DFT results

According to r2SCAN, G-phase Mn6Ni16Ge7 has a magnetic moment of 0.00 μ_B/atom.
As measured, Fe4O5 (Cmcm) has a volume of 9.94 Å³/atom (diffraction). According to r2SCAN+U, Fe4O5 (space group I4/m) has a volume of 10.3 Å³/atom.
According to r2SCAN, Ti11Ag6 (space group I4/mmm) has a volume of 17.1 Å³/atom.
At the r2SCAN level, FeCoAs (space group No. 129) shows a calculated band gap Eg of 0.00 eV.
At the r2SCAN level, Li2IrPd (space group No. 187) shows a magnetic moment of 0.00 μ_B/atom.
When Si2N2O (Cmc21) is measured, a = 8.891, b = 5.478, c = 4.83 Å (diffraction, on the paper's own axes). When Si2N2O (orthorhombic, Cmc21) at ambient pressure is measured, the density is 2.81 g/cm³ (theoretical density). At the PBEsol level, Si2N2O (space group No. 36) (under 4 GPa pressure) shows an a of 8.847 Å, a lattice parameter b of 5.442 Å, a lattice parameter c of 4.817 Å, a ρ_calc of 2.869 g cm⁻³, a ⟨dNN⟩ of 1.664 Å and a minimum first-shell coordination distance d_min of O of 1.629 Å.
According to r2SCAN, CsGaO2 (space group No. 122) has a high-frequency dielectric constant of 3.33, a lowest Γ-point optical vibrational wavenumber of 66 cm^-1 and a highest Γ-point phonon frequency including LO–TO splitting of 818 cm^-1.
At the PBE level, Zr2Al4C5 (space group No. 166) shows an E_f of -0.37 eV atom⁻¹.